Computed values

formula, symmetry, case, method, volume [Å³ per atom], measured
Pt2 S1 Se3 Y6, "C2/m, monoclinic", -, DFT-r2SCAN, 24, -
In1 La9 Sn2, "P4/mmm, tetragonal", -, DFT-r2SCAN, 32, -
Au1 Sr1 Te3 Y1, "Cmcm, orthorhombic", -, r2SCAN+rVV10, 30, -
Ag6 Au5 Mg1, "C2/m, monoclinic", -, DFT-r2SCAN, 17, -
In1 Mg2 Rh2, "Immm, orthorhombic", -, DFT-r2SCAN, 18, -
SnPtS4, P2/m, -, r2SCAN+D3(BJ)-ATM+SOC, 21, -
Ag1 Ba2 Pd3 Zn4, "C222, orthorhombic", -, DFT-PBEsol, 21, -
Ti2TaS6, P-31m, -, r2SCAN+rVV10, 19, -
LaNi2Sn2, P4/nmm, -, DFT-r2SCAN, 20, -
C2 Ge3 Pb1 Si14, "Pm, monoclinic", "(100) biaxial strain, ε = +2%", DFT-r2SCAN, 20, -
C1 Cr2 Mn1, "Cmcm, orthorhombic", -, DFT-r2SCAN, 10, -
Ge1 Si1, "Amm2, orthorhombic", -, PET-OMat-S (machine-learned potential), 22, -
BaVF6, R-3m, -, r2SCAN+rVV10, 14, -
alpha-strontium metatantalate, -, -, RPBE, 14, volume = 13.12 Å³/atom (diffraction)
Ir2 Sc1, "P6_3/mmc, hexagonal", -, DFT-r2SCAN, 17, Ir2 Sc1 (Fd-3m): volume = 16.53 Å³/atom (diffraction)
YBiS, P4/nmm, -, DFT-PBEsol, 25, -
C7H13N5, P-1, -, r2SCAN+rVV10, 8, -
molybdenum monophosphide (MoP), "Cmcm, orthorhombic", -, DFT-HSE06, 14, MoP (P-6m2): volume = 14.35 Å³/atom (diffraction)
Ag3 Ge1 Mg2, "P6_3/mmc, hexagonal", -, DFT-r2SCAN, 19, -
Al14 Pd32 Ta3 Zr9, "P4mm, tetragonal", -, DFT-r2SCAN, 16, -
La2Pd6Au, P-3m1, -, DFT-r2SCAN, 20, -
Al2 La1 Pd2, "P4/nmm, tetragonal", "(001) biaxial strain, ε = +1%", DFT-HSE06, 20, -
Cu2 In1 Ni1 S4, "I-42m, tetragonal", -, DFT-r2SCAN, 19, -
Fe1 Ir1 Mn1 V1, "F-43m, cubic", -, DFT-r2SCAN, 13, -
Au1 Hf5 Zn4, "P4/mmm, tetragonal", -, DFT-r2SCAN, 18, -
Al2 In3 P4 Sb1, "Imm2, orthorhombic", under uniaxial strain of -0.8% in the [100] direction, DFT-r2SCAN, 25, -
In2 Mg2 S5, "R3m, rhombohedral", -, r2SCAN+rVV10, 23, -
rock salt strontia, "Fm-3m, cubic", "(110) biaxial strain, ε = -1.2%", PET-OMAD-S (machine-learned potential), 17, "unstrained SrO (Fm-3m): volume = 17.19 Å³/atom (298 K, diffraction)"
Mg2 Pd3 Zn1, "P4/mmm, tetragonal", -, DFT-r2SCAN, 15, -
Ba1 Cu1 Pd1 Sn2, "P4/nmm, tetragonal", -, DFT-r2SCAN, 24, -
Fe7 Pt1, "Cmmm, orthorhombic", "(010) biaxial strain, ε = +1%", PET-OMat-S (machine-learned potential), 12, -
As1 In3 S3, "Cm, monoclinic", under uniaxial strain of +1.5% in the [001] direction, r2SCAN+D4, 28, -